| Crystal | Space group | System | Method | Volume [Å³/atom] | lab value |
|---|---|---|---|---|---|
| germanium(IV) sulfide | I-42d, no. 122 | +2% (100) biaxial strain | HSE06 | 25.4 | unstrained GeS2 (I-42d): volume = 22.88 Å³/atom (diffraction) |
| barium tritelluride | Cmcm, no. 63 | - | r2SCAN | 41.7 | - |